Q: What does DFT (r2SCAN) give for Nb2RuAl3 [P63/mmc]?
A: The interband contribution to ε_2 at 3 eV is 19 and the interband contribution to ε_2 at 5 eV is 7.9.

Task: estimate the r²SCAN+rVV10 with HSE06 band edges result for a chlorine vacancy (V_Cl) in Mg2BrCl3 [R-3m, no. 166] (remark: further charges may be stable).
Answer: ZPL position for hole capture by a center of charge 0 4.45 eV, lattice reorganization energy λ (h⁺ capture, initial q = 0) 1.52 eV, average phonon energy ⟨ħω⟩ for hole trapping at a defect of charge 0 30 meV, lower-bound estimate of the Huang–Rhys parameter S for hole trapping in charge state 0 50.3, ΔE_b (classical, nonradiative hole capture, q = 0) 1.41 eV and emission maximum assuming radiative hole capture by a center of charge 0 2.93 eV

Q: What does r²SCAN+rVV10 give for K2CuMnSe4 (potassium copper manganese selenide) [Fddd, no. 70]?
A: The average Bader volume of K is 21.3 Å3, the average Bader volume of Cu is 14.4 Å3, the average Bader volume of Mn is 11.7 Å3 and the average Bader volume of Se is 35.0 Å3.

Q: What does r²SCAN+rVV10 give for Zr3Hf2P2Te4 [R-3m, no. 166]?
A: The elastic tensor component C11 is 141 GPa, the elastic tensor component C12 is 41.1 GPa, the elastic tensor component C13 is 33.0 GPa, the elastic tensor component C33 is 83.8 GPa, the elastic tensor component C44 is 28.3 GPa and the elastic tensor component C14 is 7.3 GPa.

Task: estimate the DFT (r2SCAN) result for InGaSnO5 (indium gallium tin oxide) [P2/m, no. 10].
Answer: number of 5s electrons per indium atom in filled states 0.5, indium 5s band centre (filled states only, valence band top at zero) -4.62 eV, number of 5p electrons per indium atom in filled states 0.7, indium 5p band centre (filled states only, valence band top at zero) -2.80 eV, number of 4s electrons per gallium atom in filled states 0.5 and gallium 4s band centre (filled states only, valence band top at zero) -5.61 eV

Q: What does DFT (r2SCAN) give for InSnO2 (indium tin oxide) [R-3m, no. 166]?
A: The unscreened Drude ħω_p is 5.76 eV, the lowest of the three principal unscreened plasma energies is 1.73 eV, the lowest plasmon energy ħω_pl is 15.23 eV, the LSPR quality factor −ε′/ε″ (λ = 633 nm) is 3.2 and the solar absorptance α_s (opaque) is 39 %.

Task: estimate the DFT (r2SCAN) result for FrAlS2O8 [P-3, no. 147].
Answer: ΔE_f -2.05 eV atom⁻¹

Q: What does DFT (r2SCAN) give for LaAu6Zn6 [Immm]?
A: The Drude plasma frequency is 4.69 eV, the v_F,rms is 7.18 ×10⁵ m/s, the ρ·λ is 17.1 ×10⁻¹⁶ Ω m², the smallest intraband plasma frequency is 4.12 eV, the ħω_p (max) is 5.56 eV and the best-axis ρλ is 13.0 ×10⁻¹⁶ Ω m².

Q: What does r²SCAN+rVV10 give for SnGe3S4 [Pm, no. 6]?
A: The elastic tensor component C11 is 39.9 GPa, the elastic tensor component C12 is 36.7 GPa, the elastic tensor component C13 is 10.8 GPa, the elastic tensor component C22 is 95.2 GPa, the elastic tensor component C23 is 16.2 GPa and the elastic tensor component C33 is 49.5 GPa.

Task: estimate the hybrid DFT (HSE06) result for a neutral palladium vacancy (V_Pd) (12-fold site) in La2Pd5Si2 (lanthanum palladium silicide) [P4/mmm, no. 123] (36-atom cell, from the pure elements) (remark: doubtful: it includes the strain energy of another functional's geometry).
Answer: defect formation enthalpy ΔH_f 1.87 eV

Q: What does r²SCAN+rVV10 give for amorphous 85HfO2–15ZrO2 (mol%) (remark: a learned potential made the glass; this method failed its lab check; its conductivities tend to be low)?
A: The Allen–Feldman (AF) thermal conductivity at T = 300 K is 0.894 W/m·K and the thermal diffusivity (300 K) is 0.348 mm²/s.

Q: What does HSE06+BSE give for Na2TlNbO4 (sodium thallium niobium oxide) [I-42m, no. 121]?
A: The E_b (lowest direct exciton) is 0.571 eV, the lowest optically allowed excitonic transition energy is 4.123 eV and the refractive index at λ = 589 nm from the Bethe–Salpeter equation is 2.184.

Task: estimate the DFT (r2SCAN) result for SrNi2Sb2 [P-3m1].
Answer: frequency of the lowest Γ-point optical mode (negative values denote imaginary frequencies) 51.07 cm^-1

Q: What does DFT (r2SCAN) give for half-Heusler NiScSb (at 300 K)?
A: The 50% quantile of the κ_L-weighted phonon frequency distribution for a 100 nm grain size is 100 cm^-1 and the 90% quantile of the κ_L-weighted phonon frequency distribution for a 100 nm grain size is 148 cm^-1.

Task: estimate the r²SCAN shifted to the HSE06 gap+SOC result for Bi4CdS7 (bismuth cadmium sulfide) [Cm, no. 8].
Answer: long-wavelength refractive index 3.60, high-frequency dielectric constant 12.9, n at 589 nm 4.40, optical birefringence (λ → ∞) 0.469, birefringence at a wavelength of 589 nm 0.528 and photon energy hν at the 1 per micron onset of direct absorption 1.05 eV

Q: What does r²SCAN+SOC give for Tl3BrCl2 [Immm, no. 71]?
A: The valence-band spin-splitting energy is 0.00 meV, the k-linear spin-splitting coefficient of the valence band is 0.00 eV Å, the spin splitting of the conduction band is 0.00 meV and the spin-splitting parameter α of the conduction band is 0.00 eV Å.

Q: What does DFT (r2SCAN) give for Hf2Be17 [R-3m]?
A: The elastic tensor component C11 is 340 GPa, the elastic tensor component C12 is 40.1 GPa, the elastic tensor component C13 is 21.0 GPa, the elastic tensor component C33 is 360 GPa, the elastic tensor component C44 is 158 GPa and the elastic tensor component C14 is -4.5 GPa.

Q: What does r²SCAN+rVV10 give for BiSrO2I [Pnma, no. 62]?
A: The ΔE_f is -2.05 eV atom⁻¹.

Q: What does r²SCAN+rVV10 give for C11H17NO6 [P21, no. 4]?
A: The electron density-of-states effective mass is 19 m_0, the conduction band effective density of states N_c at 300 K is 2.1e+21 cm^-3, the energy distance from the lowest conduction band to the next is 0.00 eV, the hole effective mass m_h* is 40 m_0, the m*_DOS,h is 16 m_0 and the effective valence band density of states (300 K) is 1.6e+21 cm^-3.

Task: estimate the DFT (r2SCAN) result for the V-Ru-Ir compound V5Ru4Ir [P4/mmm, no. 123].
Answer: density of states at the Fermi energy including spin-orbit interaction 0.93 per eV per atom and cohesive energy with SOC 5.70 eV atom⁻¹

Task: estimate the Stillinger-Weber (force field) result for Zn3Hg2S4Se [R3m, no. 160].
Answer: cell volume per atom 22.4 Å^3/atom

Q: What does DFT (r2SCAN) give for MnIr2Te6 (manganese iridium telluride) [C2/m, no. 12]?
A: The average Bader volume of Mn is 12.8 Å3, the average Bader volume of Ir is 20.6 Å3 and the average Bader volume of Te is 28.8 Å3.

Q: What does r²SCAN+U give for ZnNiAu2O6 [C2/c]?
A: The first-neighbor distance r(Ni–O) is 1.91 Å, the first-neighbor distance r(Au–O) is 1.92 Å and the first-neighbor distance r(Zn–O) is 1.94 Å.

Q: What does DFT (r2SCAN) give for the Sr-Ir-In compound Sr2Ir2In [C2/c, no. 15]?
A: The shear modulus is 32 GPa and the Young's modulus E is 84 GPa.

Task: estimate the r²SCAN, over all directions result for Ga2Se5 (gallium selenide) [C2/c, no. 15].
Answer: m_e* 0.66 m_0

Task: estimate the DFT (r2SCAN) result for CaAgRhH6 (calcium silver rhodium hydride) [F-43m, no. 216] (+0.75% uniaxial strain along [001]).
Answer: frequency of the lowest Γ-point optical mode (negative values denote imaginary frequencies) 49.47 cm^-1, one-third of the trace of the high-frequency dielectric tensor 5.080, n_∞ (orientational average) 2.254 and n_e − n_o 0.004

Experimentally, unstrained YN (Fm-3m) has a smallest direct gap of 1.45 eV (powder, optical absorption edge).
Task: estimate the QSGW result for rock-salt YN (-3% uniaxial strain along [001]).
Answer: theoretical direct band gap 1.692 eV

When GeS (Pnma) is measured, the electronic permittivity is 14.8 (along c) and the refractive index is 3.48 (at 589 nm).
Task: estimate the r²SCAN and r²SCAN+rVV10 result for GeS [Cmcm, no. 63] (remark: has imaginary modes).
Answer: high-frequency dielectric constant 19.2, refr. index 4.38, birefringence δ 1.860, reflectivity below the band gap 0.395, electronic polarisability 8.22 Å³ per formula unit and max. polar LO freq. 338 cm^-1

Task: estimate the rMS-RPBEl result for the (101) surface of Fe8Si [I4/mmm] (9.3 Å film) (remark: doubtful: it includes the strain energy of another functional's geometry).
Answer: E_surf 1.71 J/m2

Q: What does DFT (r2SCAN) give for CoPt3 [Pmm2]?
A: The average interband ε₂ between 800 and 2500 nm is 61.

Task: estimate the DFT (r2SCAN) result for Y3Au4Ge2 (yttrium gold germanide) [C2/m, no. 12].
Answer: spectral width of the indefinite-permittivity range 0.00 eV and average interband ε₂ between 800 and 2500 nm 36

Q: What does r²SCAN+rVV10 give for In3SbTe2 [I4/mmm, no. 139]?
A: The first-neighbor distance r(In–Sb) is 2.98 Å and the first-neighbor distance r(In–Te) is 3.07 Å.